[revTPSS] Heusler MnCo2Si: spin magnetic moment of Co = 1.09 μB, spin magnetic moment of Mn = 2.87 μB [measured: ordered moment = 0.75 μB (Heusler, for Co), ordered moment = 3.6 μB (L21, for Mn)]
[PBE+D3] full-Heusler FeCo2Si: spin magnetic moment of Co = 1.34 μB, spin magnetic moment of Fe = 2.73 μB [measured: ordered moment = 1.2 μB (L2_1 full Heusler, for Co, 300 K, XMCD at L2), ordered moment = 2.6 μB (L2_1 full Heusler, for Fe, 300 K, XMCD at L2)]